Measurements on TiSe2 (P-3m1, 3 atoms per cell) yield a cell volume V of 64.71 Å³.
By experiment, one obtains for CaMgSi2O6 (C2/c, Z = 4, diffraction) a cell volume V of 438.6 Å³.
By experiment, one obtains for NpH2 (Fm-3m, Z = 4) a cell volume V of 152.5 Å³.
Measurements on Cu (Fm-3m, 4 atoms per cell, 291 K, X-ray diffraction) yield a cell volume V of 47.24 Å³.